Calculated properties

Task: estimate the DFT (r2SCAN) result for Ba2PdCuSn4 in Amm2.
Answer: color coordinate L* 73, colour parameter a* 0.00, b* coordinate in CIELAB colour space 4 and C* (CIELAB color) 4

Q: What does r2SCAN+rVV10 give for CsTl2ScI6 in R3?
A: The 5p-projected electron count per Cs site in the occupied bands is 6.0, the band center ε_5p − E_VBM of occupied Cs states is -7.79 eV, the 6s-projected electron count per Tl site in the occupied bands is 2.0, the band center ε_6s − E_VBM of occupied Tl states is -4.00 eV, the 6p-projected electron count per Tl site in the occupied bands is 1.0 and the 3d-projected electron count per Sc site in the occupied bands is 1.6.

Task: estimate the DFT (r2SCAN) result for CoPdNi2 in P4/mmm.
Answer: lattice parameter along the a axis 2.586 angstrom, unit-cell parameter c 7.037 angstrom, mass density 9.980 g/cm3, mean nearest-neighbour (NN) spacing 2.474 angstrom and minimum distance between any two atoms 2.437 angstrom

Task: estimate the DFT (r2SCAN) result for Ba2BiSbO6 in R-3 (-1% biaxial strain in the (0001) plane).
Answer: cell volume per atom 15.6 Å3/atom
In experiments on unstrained Ba2BiSbO6 (R-3), the volume is 15.66 Å³/atom (diffraction).

Q: What does r2SCAN+rVV10 give for Ag2AuBr6 in P21/c?
A: The cell volume per atom is 27.9 Å3/atom.

Task: estimate the DFT (r2SCAN) result for Fe13Ge3 in Pm-3m (at 300 K).
Answer: median mean free path of heat carriers 10 nm, median group velocity of heat-carrying phonons 3.1 km/s and median lifetime of heat-carrying phonons 3.2 ps

Q: What does DFT-PBEsol give for KO (potassium peroxide) in P63/mmc?
A: The mass density is 2.588 g/cm3, the mean nearest-neighbour (NN) spacing is 2.127 angstrom, the lattice parameter along the a axis is 4.280 angstrom, the unit-cell parameter c is 8.911 angstrom and the average K-site bond length (6 nearest neighbors) is 2.730 angstrom.
In experiments on KO (Cmce), the density is 2.4 g/cm³.

Q: What does DFT (r2SCAN) give for Ca2LuNi7P3 in I-4m2?
A: The density of states within about 0.4 eV of the Fermi energy is 0.467 states/eV per atom, the modulus of rigidity (Hill average) is 58.09 GPa, the aggregate Young's modulus Y (VRH) is 152.0 GPa, the elastic modulus C11 is 205.8 GPa, the elastic modulus C12 is 80.94 GPa and the elastic modulus C13 is 105.6 GPa.

Q: What does DFT (r2SCAN) give for CaPtSn4 in P21/m?
A: The real permittivity ε′ at 633 nm is -11 and the imaginary part of the dielectric constant at a wavelength of 633 nm is 23.

Task: estimate the DFT (r2SCAN) result for the (100) face of RbH2PO2 (rubidium hypophosphite) in Pnma (top layer H, then RbPO2).
Answer: average surface stress (fxx + fyy)/2 (positive in tension) 0.0 N/m

Q: What does DFT-PBEsol give for half-Heusler ScNiBi?
A: The modulus of rigidity (Hill average) is 59.90 GPa, the aggregate Young's modulus Y (VRH) is 150.0 GPa, the elastic modulus C11 is 188.2 GPa, the elastic modulus C12 is 57.21 GPa and the elastic modulus C44 is 56.42 GPa.

Q: What does r2SCAN+rVV10 give for CuC4NH3I in P-1?
A: The modulus of the nitrogen nuclear quadrupole coupling e²Qq/h is 3.10 MHz, the highest nuclear quadrupole resonance frequency of nitrogen is 2.35 MHz, the electric field gradient (EFG) Vzz at iodine nuclei is 26.5 ×10²¹ V/m², the asymmetry parameter of the electric field gradient at I is 0.63, the modulus of the iodine nuclear quadrupole coupling e²Qq/h is 441 MHz and the highest nuclear quadrupole resonance frequency of iodine is 124 MHz.

Task: estimate the r2SCAN+U result for HgFeHF6 in P1.
Answer: Fe spin moment magnitude (with SOC) 4.00 μ_B

Q: What does r2SCAN+rVV10 give for InBrF2 in Cmcm?
A: The net spin moment is 0.00 μB/atom.

Q: What does DFT-PBEsol give for OsRuAl4 in Pmc21?
A: The density of states within about 0.4 eV of the Fermi energy is 0.387 states/eV per atom.

Q: What does r2SCAN+rVV10 with HSE06 band edges give for the Si3Ge(110) (P-4m2) [diamond structure (100)]/MoO3(100) (Pnma) heterojunction?
A: The valence band offset Ev(Si3Ge) − Ev(MoO3) is 2.68 eV and the conduction band offset Ec(Si3Ge) − Ec(MoO3) is 0.297 eV.

Q: What does DFT (r2SCAN) give for Ba8Zn9Al2Si35 in R3?
A: The formation energy per atom is -0.23 eV per atom.

Q: What does r2SCAN+rVV10 give for Fe-57 Mossbauer data on C16H16BFeP in P-1?
A: The iron isomer shift referenced to α-Fe foil is 0.39 mm/s, the quadrupole splitting ΔEQ of Fe is 1.57 mm/s, the electric field gradient (EFG) Vzz at iron nuclei is 9.42 ×10²¹ V/m² and the asymmetry parameter of the electric field gradient at Fe is 0.13.

Q: What does DFT (r2SCAN) give for Ta3Si2 in P4/mbm?
A: The imaginary dielectric function ε2 (interband only) at 3 eV is 14 and the imaginary dielectric function ε2 (interband only) at 5 eV is 12.

Task: estimate the r2SCAN+rVV10 result for TlSbH2Cl8 in P-1.
Answer: conduction-band effective mass along the [1−10] axis 2.0 m0, conduction-band effective mass along the [110] axis 20 m0 and effective electron mass along c* 47 m0

Q: What does DFT (r2SCAN) give for CeNpSbN2 in I4mm?
A: The total ms (with SOC) is 2.31 μB per formula unit.

Q: What does DFT-PBEsol give for Pb3YTe4 in Cmmm?
A: The density of states within about 0.2 eV of the Fermi energy is 0.642 states/eV per atom, the modulus of rigidity (Hill average) is 10.80 GPa, the aggregate Young's modulus Y (VRH) is 29.96 GPa, the Poisson's ratio νH in the Hill approximation is 0.386, the aggregate compressional wave velocity VP is 2.743 km/s and the polycrystalline transverse sound velocity is 1.180 km/s.

Q: What does r2SCAN+rVV10 give for ZrPbPtS6 in P3m1?
A: The lowest ω_opt(Γ) (< 0 if imaginary) is 21.51 1/cm.

Q: What does DFT (r2SCAN) give for BaSi(BO3)2 in R-3 (at 300 K)?
A: The 50% thermal conductivity accumulation frequency is 89 1/cm and the 90% thermal conductivity accumulation frequency is 402 1/cm.